Calculated properties

With r²SCAN, we obtain for FeIr5 (P2/m) a magnetic moment of 0.00 μB per atom.

With r2SCAN+rVV10, we obtain for NbV3Se2S6 (Pmm2) a magnetic moment of 0.00 μB per atom.

Calculations on AlSiCN (P3m1) with optB86b-vdW yield a magnetic moment of 0.00 μB per atom.

Calculations on Ni2PdGa (P4/mmm) with r²SCAN yield a magnetic moment of 0.23 μB per atom.

Experimentally, CaIrO3 (Cmcm) has a saturation moment per atom of 0.008 μB (polycrystal, 5 K, SQUID magnetometry). Calculations on calcium iridate (Cmcm) with RPBE (remark: in its own antiferromagnetic order) yield a magnetic moment of 0.00 μB per atom.

With r²SCAN, we obtain for LuAg4 (I4/m) a magnetic moment of 0.00 μB per atom.

With r²SCAN, we obtain for Ba2CoAgN (P4/mmm) a magnetic moment of 0.00 μB per atom.

With r²SCAN, we obtain for Cu4O(AsO4)2 (P-1) a magnetic moment of 0.00 μB per atom.

With r2SCAN+rVV10, we obtain for La6PtP2Se3 (C2/m) a magnetic moment of 0.04 μB per atom.

With optB86b-vdW, we obtain for ordered BSe0.5S0.5 (P3m1) a magnetic moment of 0.00 μB per atom.

With r2SCAN+U, we obtain for Cu2Pd3O8 (Pmn21) a magnetic moment of 0.00 μB per atom.

Calculations on Ru3S5F2 (Cmcm) with r2SCAN+rVV10 yield a magnetic moment of 0.00 μB per atom.

Calculations on Ba2Sr2HfZr3O12 (Pc) with r²SCAN yield a magnetic moment of 0.00 μB per atom.

Calculations on CuFe2InSe4 (I-42m) with r²SCAN yield a magnetic moment of 0.00 μB per atom.

Calculations on ScMnAl4 (I4/mmm) with r²SCAN (remark: the magnetic order is undecided) yield a magnetic moment of 0.51 μB per atom.

With r2SCAN+U, we obtain for MgMnZr2O5N (P31m) (remark: the magnetic order is undecided) a magnetic moment of 0.13 μB per atom.